First-principles data

zincite (zinc oxide) / AM05 / calculated E_g (direct) 0.795 eV; vs measured: band gap = 3.3 eV (298 K)
AlGa3O6 (R3), (0001)-plane biaxial strain: +3% / HSE06@PBE / calculated E_g (direct) 4.484 eV; vs measured: Al0.5Ga1.5O3 (alloy, monoclinic beta, C2/m): band gap = 5.15 eV (film, XPS energy loss onset)